FeTi₂O₂(PO₄)₂ (P2₁/c, no. 14), calculated at 600 K
functional: r2SCAN+U
median mean free path of heat-carrying phonons: 4.6 nm
median velocity of the phonons responsible for heat conduction: 3.4 km/s
median lifetime of heat-carrying phonons: 1.4 ps

RhIr₃ZnB₃ (Pmmm, no. 47)
functional: DFT (r2SCAN)
DOS at the Fermi level (SOC included): 0.31 per eV per atom
cohesive energy Ec including the spin-orbit interaction: 5.87 eV/atom

SrBiO₃ (C2/m, no. 12)
functional: GW (G₀W₀@r2SCAN)
theoretical minimum direct band gap: 2.12 eV
spectral weight of the quasiparticle peak at the VBM: 0.73
QP renormalization factor Z_CBM: 0.75
theoretical band gap including spin-orbit coupling: 1.26 eV
theoretical smallest same-k valence-to-conduction gap with SOC: 2.07 eV

CsCl-type VRu
functional: BLYP
formation energy from the elements: -0.22 eV/atom

BeCd₂ZnS₄ (R3m, no. 160), ε_[112̄0] = +2.4%, uniaxial
functional: DFT (r2SCAN)
lowest zone-centre optic mode frequency (negative when imaginary): 32.00 cm⁻¹
orientationally averaged electronic relative permittivity εr,∞: 5.375
zero-frequency electronic refractive index (directional average): 2.318

HfTa3Si2 (Fmm2), (100) surface
functional: DFT (r2SCAN)
surface energy σ: 2.63 J/m2

Y₂NiSiO₆ (P2₁, no. 4)
functional: r2SCAN+U
formation energy from the elements: -3.17 eV/atom

orthorhombic strontium hafnate (Pnma, no. 62), N-on-O substitution (N_{O}), crystallographic site 8d, x/a = 0.22, y/b = 0.54, z/c = 0.72
functional: r2SCAN with HSE06 band edges
remark: further charges may be stable
PL FWHM (300 K, electron capture, initial charge 0): 0.68 eV

Tl₂PbO₄ (Fd3̄m, no. 227)
functional: DFT (r2SCAN)
energy separation between the two highest valence bands: 0.00 eV

Sc₂NiOs₃ (R3̄m, no. 166)
functional: DFT (r2SCAN)
interband imaginary permittivity ε″ at 3 eV: 19
interband imaginary permittivity ε″ at 5 eV: 8.7

CrNiB₃(110) slab (Cmcm, no. 63), top layer half a plane of Cr, then half a plane of Cr and Ni
functional: DFT (r2SCAN)
outward shift δz of outer Cr atoms with respect to mid-slab: -0.13 Å

Hf₂SnSSe₅ (P3m1, no. 156)
functional: r2SCAN+D3(BJ)
V/N: 25.0 Å^3/atom

AgScP₂Se₆ (P3̄1c, no. 163)
functional: r2SCAN+rVV10
me* (DOS): 7.0 m_0
conduction band effective density of states Nc at 300 K: 4.7e+20 per cm³
energy offset of the second conduction band from the first: 0.00 eV
effective hole mass: 1.7 m_0
mdh*: 5.1 m_0
valence band effective density of states Nv at 300 K: 2.9e+20 per cm³

Sr6ZnRu2O12 (C2/m)
functional: DFT (r2SCAN)
average QTAIM charge of Sr: 1.60 e
average QTAIM charge of Zn: 1.38 e
average QTAIM charge of Ru: 2.08 e
average QTAIM charge of O: -1.26 e

Sr₆YSc(BO₃)₆ (R3̄, no. 148), hole-type charge carriers
functional: HSE06 + SOC
remark: The holes are so heavy that they may hop rather than move in bands, which the calculation assumes
thermoelectric power (TEP) at 900 K with doping of 1e+18 per cubic centimetre: 842 uV/K
thermoelectric power (TEP) at 900 K with doping of 1e+19 per cubic centimetre: 643 uV/K
thermoelectric power (TEP) at 900 K with doping of 1e+20 per cubic centimetre: 445 uV/K
thermoelectric power (TEP) at 900 K with doping of 1e+21 per cubic centimetre: 245 uV/K

scandium(III) sulfide (Sc₂S₃) (Fddd, no. 70)
functional: DFT (r2SCAN)
wavenumber of the most intense infrared band: 243 cm⁻¹
intensity of the strongest IR band: 855 km/mol
infrared intensity sum: 4181 km/mol
highest infrared-active longitudinal optical mode frequency: 400 cm⁻¹

ordered SnSe₀.₂₅S₀.₇₅ (Cm, no. 8)
functional: M06-SX
median photon energy hν for optical transitions: 3.289 eV

AuAsO₃(100) slab (C2/m, no. 12), 9.7 Å slab
functional: DFT (r2SCAN)
surface ionisation energy: 5.78 eV

vanadium pentoxide (V₂O₅) (Cc, no. 9), O vacancy (Vac_{O}), Wyckoff position 4a (0.52, 0.16, 0.02)
functional: r2SCAN with HSE06 band edges
remark: further charges may be stable
zero-phonon transition energy for hole capture by the q = +1 defect: 2.18 eV
Franck-Condon shift dFC for capture of a hole by a center of charge +1: 0.80 eV
mean phonon energy Eph for capture of a hole by the +1 charge state: 97 meV
lower limit on the Huang–Rhys factor for hole capture by a center of charge +1: 8.2
classical NMP hole-capture barrier (initial charge state +1): 0.60 eV
luminescence peak if a centre of charge +1 captures a hole radiatively: 1.38 eV

Ag2B2Se3S (C2)
functional: DFT (r2SCAN)
elastic constant C44: 19.1 GPa
elastic constant C55: 23.7 GPa
elastic constant C66: 26.5 GPa
elastic constant C15: -10.8 GPa
elastic constant C25: 4.9 GPa
elastic constant C35: -0.9 GPa

BaSrPdGa (R3m)
functional: r2SCAN+rVV10
interband imaginary permittivity ε″ at 0.5 eV: 46
interband imaginary permittivity ε″ at 0.75 eV: 31
interband imaginary permittivity ε″ at 1 eV: 29
interband imaginary permittivity ε″ at 1.25 eV: 24
interband imaginary permittivity ε″ at 1.5 eV: 17
interband imaginary permittivity ε″ at 2 eV: 8.2

Ti₂O₃(011̄2)/AlN(112̄0) interface
functional: r2SCAN+rVV10
minimum atom–atom distance between film and substrate: 1.80 Å
interface dipole potential step ΔV: -0.433 eV

Nd3AgSiSe7 (P63)
functional: r2SCAN+rVV10
remark: 4f levels left out
energy above the convex hull: 0.0 meV atom⁻¹
mass density: 6.28 g/cm^3

HfSi₂(021) on a Ga₂AsP(112) [zincblende (110)] substrate
functional: r2SCAN+rVV10 with HSE06 band edges
remark: this method failed a lab check: a barrier's change between two metals on one substrate
Schottky barrier to the conduction band: 0.83 eV
Schottky barrier to the valence band: 0.93 eV

CsCl-type YIr
functional: r2SCANh
formation energy from the elements: -0.92 eV/atom
experiment: formation enthalpy -132 kJ/mol (powder, direct synthesis calorimetry at 1473 K)

LaYO2, (11-20) film, about 13 Å thick (on the ordered crystal's own axes), with Sc for the outermost La
functional: DFT-PBEsol
electron work function: 2.65 eV

MgHgSe2 (P-4m2), Hg on Mg's site, in the growth that favours it most
functional: r2SCAN+rVV10 with HSE06 band edges
formation energy with the Fermi level at midgap: 0.06 eV

NH₄I₃ (Pnma, no. 62)
functional: r2SCAN+rVV10
average QTAIM charge of N: -1.15 e
average QTAIM charge of H: 0.48 e
average QTAIM charge of I: -0.25 e

Na₄InPu₃S₈ (R3̄m, no. 166)
functional: DFT (r2SCAN)
magnetization M: 0.94 μB/atom

Al4PAs2Sb (R3m)
functional: DFT-PBEsol
mass density: 3.585 g/cm^3
mean nearest-neighbor separation: 2.454 Å
unit cell dimension a: 4.062 Å
c-axis lattice parameter: 39.92 Å
mean Al-site bond distance (CN = 4): 2.493 Å

wurtzite zinc oxide, N-on-O substitution neighboring a F-on-O substitution (N_{O}–F_{O})
functional: hybrid DFT (HSE06)
remark: F_O–N_O(+5) has rearranged away from the named sites; F_O–N_O(+5) may not be converged
transition level ε(+1/+5) measured from the VBM: 0.01 eV
transition level ε(+1/+5) measured down from the CBM: 2.52 eV

Cs₂Ga₂O(BO₃)₂ (P2₁/c, no. 14)
functional: DFT (r2SCAN)
modulus of rigidity (G): 17.1 GPa
Young's modulus of elasticity: 44.3 GPa
Poisson's ratio: 0.29
mass density: 4.22 g/cm^3
bulk modulus under hydrostatic loading: 34.3 GPa
universal anisotropic index: 0.90